[TASK] I-WCu2S4: TASK-calculated energy separation between the lowest direct gap and the fundamental gap = 0.27 eV
[r²SCAN] Sc2Cu2Al (P4/mbm): ε_2^inter(3 eV) = 9.0, ε_2^inter(5 eV) = 7.9
[Boltzmann transport with scattering in proportion to the density of states (r2SCAN's bands fitted to HSE06's, with spin-orbit coupling)] Cd2ScLaLi2Sb4 (P-3m1), temperature: 300, bands: hse06: Seebeck coefficient S at room temperature and zero doping for a scattering rate proportional to the density of states = 213 uV/K
[GGA-PBEsol] ZrPbO3 (Pbam), (001) in-plane biaxial strain of +2%: atomic volume = 14.5 Å³ per atom; vs experimental value: unstrained ZrPbO3 (Pbam): volume 14.27 Å³/atom (100 K, diffraction)
[r²SCAN] Co2Ta9Se6 (P-62m): Fermi-level density of states = 0.42 per eV per atom
[r²SCAN] L21 InAu2Gd, Gd-155 Moessbauer spectrometry: gadolinium isomer shift δ_IS (rel. to source in SmPd3 matrix) = 0.46 mm/s, Gd quadrupole coupling constant = -0.05 mm/s
[rVV10] Ag2Lu (I4/mmm): lattice parameter a = 3.685 Å, unit-cell parameter c = 9.231 Å; vs experimental value: a = 3.628, c = 9.113 Å (MoSi2 type)
[an optimally tuned hybrid] Mg2SiO4 (Pbam): theoretical band-gap energy = 8.11 eV; vs experimental value: Mg2SiO4 (forsterite, Pnma): band gap 8.8 eV (298 K, approximate value)
[r²SCAN] V5SiC2 (I4/mcm): r2SCAN λ⟨ω²⟩ with spin-orbit correction where applied = 569 meV², r2SCAN logarithmically averaged phonon energy ħω_log, with the spin-orbit coupling correction if any = 37.9 meV
[r²SCAN] mu-Nb6Fe7 (R-3m): shear modulus = 90.8 GPa, elastic modulus (E) = 232 GPa, Poisson ratio = 0.28, ρ = 8.37 g/cm^3, bulk modulus = 175 GPa, universal elastic anisotropy (A_U) = 0.12
[MACE-MPA-0 (machine-learned potential)] MnAl2Sn (P63/mmc): softest optical mode frequency at q = 0 (negative if unstable) = 74.59 1/cm
[r²SCAN] KScH2As2O8 (C2/c), at 300 K: cubic anharmonic force as a percentage of the harmonic force at classical thermal displacements = 17
[GGA-PBEsol] ZnMn (P4/mmm), 120-degree spiral spin configuration: net magnetization = 0.00 μB per atom
[optB88-vdW] InAlSe2 (R-3m) (remark: without LO-TO splitting): highest Γ-point phonon frequency = 327 1/cm
[RS-DDH] SnNaCl3 (Pm), lattice fixed to that of CuSnCl3: theoretical minimum direct band gap = 5.272 eV
[r²SCAN] Co2Y2O5 (P4_2/m): E_f = -2.56 eV/atom